Simulation summary

Within r²SCAN+rVV10, La$_2$YP$_3$ in P$\bar{3}$m1, trigonal is found to have a shortest Y–P distance of 2.89 Å and a shortest La–P distance of 2.99 Å. NaPaBr$_4$ in C2/m, monoclinic was studied in r²SCAN+rVV10, where its electron effective mass m* (in-plane) equals 7.3 m₀, its n-type DOS effective mass equals 12 m₀, its effective density of states in the conduction band at room temperature equals 1.1e+21 per cm³, its energy of the next same-spin conduction band above the lowest conduction band equals 0.00 eV, its E$_{CBM}$(opposite spin) − E$_{CBM}$ equals 0.20 eV and its hole effective mass equals 4.5 m₀. Within GGA-PBEsol, BaPd$_2$Si in Pmmn, orthorhombic is found to have a ΔH$_f$ of -0.73 eV atom⁻¹. O$_{i}$ in PbB$_4$O$_7$ (lead tetraborate) in Pmn2$_1$, orthorhombic was studied in HSE, where its double donor level (2+/+) above E$_v$ equals 0.15 eV, its double donor level (2+/+) below E$_c$ equals 5.48 eV, its donor level (+/0) above E$_v$ equals 0.56 eV, its donor level (+/0) below E$_c$ equals 5.07 eV, its transition level (0/2-) above E$_v$ equals 3.08 eV and its transition level (0/2-) below E$_c$ equals 2.55 eV. Ca$_4$GdO(BO$_3$)$_3$ (GdCOB) in Cm, monoclinic was studied in r²SCAN and HSE06, where its low-frequency dielectric constant equals 10.4. Experimentally, it has a static permittivity of 10.5 (along a, free permittivity ε11). CdIn$_6$As$_4$Se$_4$ in F$\bar{4}$3m, cubic (temperature: 300) was studied in r²SCAN+rVV10, where its lattice thermal conductivity along the most conductive direction at room temperature (BTE, r2SCAN) equals 5.31 W m-1 K-1, its κ$_L$ (avg., isotopically pure, 300 K, r2SCAN-BTE) equals 5.36 W m-1 K-1, its four-phonon contribution to the total scattering rate of heat-carrying phonons at room temperature (BTE, r2SCAN) equals 21.1 %, its mean free path above which phonons carry half of the heat at room temperature (Boltzmann transport, r²SCAN) equals 116.3 nm, its phononic thermal conductivity κ$_{ph}$ parallel to the crystallographic a axis at room temperature from the BTE at the r2SCAN level equals 5.31 W m-1 K-1 and its lattice thermal conductivity along the b axis at room temperature (BTE, r2SCAN) equals 5.31 W m-1 K-1. Rb$_4$BaU$_3$O$_{12}$ in Im$\bar{3}$m, cubic was studied in HSE, where its theoretical E$_g$ (direct) equals 3.84 eV, its theoretical band-gap energy (incl. SOC) equals 3.10 eV and its theoretical direct band gap with SOC equals 3.10 eV. Within DD-RSH-CAM with spin-orbit coupling, K2Ba(O2)2 in I4/mmm is found to have a theoretical E$_g$^dir − E$_g$ (DD-RSH-CAM) of 0.29 eV. Within r²SCAN+rVV10, CsHoZnTe$_3$ in Cmcm, orthorhombic is found to have a square root of the a-axis mean-square displacement of Zn at 298 K of 0.129 Å, a Zn rms displacement from equilibrium along b, ⟨u_b²⟩^(1/2), at 298 K of 0.146 Å, a √⟨u_c²⟩ of Zn at 298 K of 0.117 Å, a square root of the a-axis mean-square displacement of Te at 298 K of 0.110 Å, a Te rms displacement from equilibrium along b, ⟨u_b²⟩^(1/2), at 298 K of 0.121 Å and a √⟨u_c²⟩ of Te at 298 K of 0.111 Å. Within r²SCAN+rVV10, C$_{28}$H$_{26}$N$_2$Te$_2$ in P$\bar{1}$, triclinic is found to have an energy separation ΔE to the next valence band of 0.03 eV. Within vdW-DF-cx, La$_4$BiSe$_2$S in Fmmm, orthorhombic (remark: doubtful: it includes the strain energy of another functional's geometry) is found to have a ΔH$_f$ of -1.83 eV atom⁻¹. Within r²SCAN, Sr$_2$Pd$_7$Al$_{12}$ in P$\bar{6}$, hexagonal is found to have an imaginary part of the dielectric constant due to interband transitions at 3 eV of 14 and an imaginary part of the dielectric constant due to interband transitions at 5 eV of 5.9. Within rVV10, C$_{14}$H$_{12}$Br$_4$ in P$\bar{1}$, triclinic (at p = 1.5 GPa) is found to have a mean atomic volume of 11.1 A^3/atom. In the lab, C14H12Br4 (P-1) at ambient pressure shows a volume of 12.28 Å³/atom (100 K, diffraction). A random alloy of In1.792Sc0.208O3 in Ia-3 was studied in r²SCAN, where its mixing enthalpy equals 8.9 meV atom⁻¹, its ΔH$_{mix}$/[x(1 − x)] equals 0.238 eV per shared site, its density ρ equals 6.73 g/cm3 and its relative volume deviation from Vegard's law equals 0.1 %. Within r²SCAN, Li$_5$AlS$_4$ in Pnma, orthorhombic is found to have a density ρ of 1.77 g/cm3, an E$_{compound}$ − E$_{competing}$ phases of 52 meV atom⁻¹ and an E$_{coh}$ of 3.78 eV atom⁻¹. MgCdS$_2$ in Cm, monoclinic (T = 300 K) was studied in r²SCAN, where its lattice thermal conductivity κ$_L$ of an individual 100 nm crystallite along the a axis equals 2.8 W m-1 K-1, its lattice contribution to the thermal conductivity along b within one grain of size 100 nm equals 5.8 W m-1 K-1 and its lattice thermal conductivity κ$_L$ of an individual 100 nm crystallite along the c axis equals 3.0 W m-1 K-1.